BaTiTe3 (#20)
functional: r2SCAN+rVV10
convex hull distance ΔE_hull: 57 meV/atom
atomisation energy per atom: 4.22 eV/atom
density of states at the Fermi energy: 0.16 per eV per atom
Sommerfeld constant without mass enhancement: 1.95 mJ/(mol K²)
density: 5.93 g/cm^3
formation enthalpy with spin-orbit coupling: -1.283 eV/atom

Sr5Zn (#12)
functional: r2SCAN
convex hull distance ΔE_hull: 37 meV/atom
atomisation energy per atom: 1.77 eV/atom
density of states at the Fermi energy: 0.88 per eV per atom
Sommerfeld constant without mass enhancement: 12.48 mJ/(mol K²)
density: 2.94 g/cm^3

Nb2RhPd (P4/mmm)
functional: r2SCAN
convex hull distance ΔE_hull: 39 meV/atom
atomisation energy per atom: 5.98 eV/atom
density of states at the Fermi energy: 0.83 per eV per atom
Sommerfeld constant without mass enhancement: 7.84 mJ/(mol K²)
density: 10.36 g/cm^3

TiVS2Te2 (#187), fixed TiMoS2Te2 cell
functional: PBEsol+DMFT
electronic specific heat coefficient: 25.644 mJ/(mol K²)

CsCl-type RuAl, [001], [110] shear strain component = +3%
functional: PBEsol+DMFT
electronic specific heat coefficient: 4.632 mJ/(mol K²)

AgPdPt2O6 (#65)
functional: r2SCAN
convex hull distance ΔE_hull: 0.0 meV/atom
atomisation energy per atom: 4.12 eV/atom
density of states at the Fermi energy: 0.25 per eV per atom
Sommerfeld constant without mass enhancement: 5.9 mJ/(mol K²)
density: 9.98 g/cm^3
formation enthalpy with spin-orbit coupling: -0.596 eV/atom

claudetite (As2O3) (P21/c)
functional: r2SCAN+rVV10
C_V,m at 50 K: 22.5 J/(mol K)
C_V,m at 100 K: 45.0 J/(mol K)
C_V,m at 200 K: 76.5 J/(mol K)
C_V,m at 298 K: 94.5 J/(mol K)
C_V,m at 600 K: 115.0 J/(mol K)
C_V,m at 1000 K: 121.0 J/(mol K)
observed: heat capacity = 96.98 J/(mol K) (claudetite, 298.15 K)

BaAgAuGeSe4 (#5)
functional: r2SCAN+rVV10
phonon entropy S_ph(50 K): 75.2 J/(mol K)
phonon entropy S_ph(100 K): 161.6 J/(mol K)
phonon entropy S_ph(200 K): 278.4 J/(mol K)
phonon entropy S_ph(298 K): 353.6 J/(mol K)
phonon entropy S_ph(600 K): 490.4 J/(mol K)
phonon entropy S_ph(1000 K): 592.0 J/(mol K)

Hf3NbCN2 (#44), uniaxial [001] strain of +0.5%
functional: PBEsol+DMFT
electronic specific heat coefficient: 6.650 mJ/(mol K²)

K4CdP2 (R-3m)
functional: PBEsol
lowest Γ-point phonon frequency excluding acoustic modes (imaginary reported as negative): 53.18 cm^-1
α_V/3 (300 K): 25.98 ×10⁻⁶ K⁻¹
linear thermal expansion coefficient perpendicular to the c axis at 300 K: 34.31 ×10⁻⁶ K⁻¹
CTE ∥ c at 300 K: 9.318 ×10⁻⁶ K⁻¹
Gruneisen gamma at 300 K: 1.208
heat capacity at constant pressure (300 K): 172.76 J/(mol K)

TiCo6Al6 (#71), (001) plane strained biaxially by -2%
functional: PBEsol+DMFT
electronic specific heat coefficient: 52.88 mJ/(mol K²)

LiNb3O8 (P21/c)
functional: r2SCAN
phonon entropy S_ph(50 K): 11 J/(mol K)
phonon entropy S_ph(100 K): 46 J/(mol K)
phonon entropy S_ph(200 K): 136 J/(mol K)
phonon entropy S_ph(298 K): 216 J/(mol K)
phonon entropy S_ph(600 K): 392 J/(mol K)
phonon entropy S_ph(1000 K): 538 J/(mol K)

TiRhCoGe (#160)
functional: PBEsol+DMFT
electronic specific heat coefficient: 38.708 mJ/(mol K²)

Ni4Au2Ag3 (#12)
functional: PBEsol+DMFT
electronic specific heat coefficient: 50.841 mJ/(mol K²)

kagome Fe3Sn2
functional: r2SCAN
C_V,m at 50 K: 37.0 J/(mol K)
C_V,m at 100 K: 82.0 J/(mol K)
C_V,m at 200 K: 111.0 J/(mol K)
C_V,m at 298 K: 118.0 J/(mol K)
C_V,m at 600 K: 123.0 J/(mol K)
C_V,m at 1000 K: 124.0 J/(mol K)

TiSnSe (#129)
functional: PBEsol+DMFT
electronic specific heat coefficient: 3.867 mJ/(mol K²)

Hf6Co5Ru (#71)
functional: r2SCAN
convex hull distance ΔE_hull: 15 meV/atom
atomisation energy per atom: 6.15 eV/atom
density of states at the Fermi energy: 0.43 per eV per atom
Sommerfeld constant without mass enhancement: 12.0 mJ/(mol K²)
density: 12.59 g/cm^3
formation enthalpy with spin-orbit coupling: -0.482 eV/atom

V4ZnAlC2 (#187)
functional: r2SCAN
convex hull distance ΔE_hull: 12 meV/atom
atomisation energy per atom: 5.38 eV/atom
density of states at the Fermi energy: 0.63 per eV per atom
Sommerfeld constant without mass enhancement: 11.92 mJ/(mol K²)
density: 5.61 g/cm^3

A15-type V3Ge
functional: PBEsol+DMFT
electronic specific heat coefficient: 24.052 mJ/(mol K²)
observed: Sommerfeld coefficient = 32.32 mJ/(mol K²) (by relaxation calorimetry, on a polycrystal)

TaW2Mo (#225)
functional: PBEsol+DMFT
electronic specific heat coefficient: 3.792 mJ/(mol K²)

amorphous Al49Si34La17 oxynitride with 8% N
functional: r2SCAN+rVV10
remark: a learned potential made the glass
S_vib(300 K): 1.84 k_B per atom
vibrational zero-point energy: 90.2 meV/atom

CoNi (P-3m1), (10-11) surface, 4.1 Å film
functional: PBEsol+DMFT
electronic specific heat coefficient: 43.38 mJ/(mol K²)

Pt2GaAl3 (#26)
functional: r2SCAN
convex hull distance ΔE_hull: 124 meV/atom
atomisation energy per atom: 4.94 eV/atom
density of states at the Fermi energy: 0.31 per eV per atom
Sommerfeld constant without mass enhancement: 4.32 mJ/(mol K²)
density: 9.62 g/cm^3
formation enthalpy with spin-orbit coupling: -0.766 eV/atom

Nb2SnC (#63)
functional: PBEsol+DMFT
electronic specific heat coefficient: 4.184 mJ/(mol K²)
observed: Nb2SnC (MAX phase, P63/mmc): Sommerfeld coefficient = 3.148 mJ/(mol K²) (low-temperature heat capacity)